MACE-MPA-0 (machine-learned potential) gives RhPd4Ni4 in I4/mmm a mean atomic volume of 13.4 A^3/atom.
DFT (r2SCAN) gives MgCu2SiS4 in I-42m (+1.5% biaxial strain in the (001) plane) a mean atomic volume of 18.8 A^3/atom. Measurements on unstrained MgCu2SiS4 (Pmn21) find a volume of 18.83 Å³/atom (293 K, diffraction).
DFT (LDA) predicts that 2H-VS2 (remark: doubtful) has a mean atomic volume of 15.9 A^3/atom.
r²SCAN+rVV10 gives RaSrSiS4 in P2_1/m a mean atomic volume of 26.1 A^3/atom.
DFT (r2SCAN) gives Y5RuAg4 in P4/mmm a mean atomic volume of 22.9 A^3/atom.
DFT (r2SCAN) gives SrPtF6 in R-3m a mean atomic volume of 13.3 A^3/atom.
OFR2 predicts that Sr3CaSe8 in P2 has a mean atomic volume of 27.4 A^3/atom.
DFT (r2SCAN) gives Ni5Zn in Pmmn a mean atomic volume of 10.9 A^3/atom.
DFT (r2SCAN) predicts that chalcopyrite CuBSe2 in I-42d has a mean atomic volume of 16.9 A^3/atom.
DFT-PBEsol gives PbMgSnS3 in Imm2 a mean atomic volume of 22.5 A^3/atom.
DFT (r2SCAN) gives InNb3O6 in Pnma a mean atomic volume of 11.8 A^3/atom.
DFT (r2SCAN) predicts that Zr5Ni2Rh in P-4m2 has a mean atomic volume of 18.1 A^3/atom.